Computed values

Crystal & Space group & Case & Theory & Calculated band gap [eV] & experimental value \\
\hline
orthorhombic ordered LaCuAl0.5In0.5Ga2 & Pmm2 & +1.5% (100) biaxial strain & HSE06 & 0.00 & - \\
monoclinic NaYSn2Br8 & P2/m & - & HSE06 & 3.39 & - \\
monoclinic CaMn3V4O12 & C2/m & - & HSE06 & 0.00 & - \\
YMg14Ga & P-6m2 & - & r²SCAN & 0.00 & - \\
HfS2 & R-3m & sheet, 2 layers & HSE06+D3 & 1.99 & bulk HfS2 (CdI2-type layered hexagonal, P-3m1): band gap = 2.01 eV (single crystal, 300 K, optical absorption) \\
tetragonal Mo5NbRh2 & P-4m2 & - & HSE12+SOC & 0.00 & - \\
orthorhombic PbSn3O8 & Cmmm & - & QSGW & 3.58 & - \\
orthorhombic TaPb2 & Fddd & - & vdW-DF-cx & 0.00 & - \\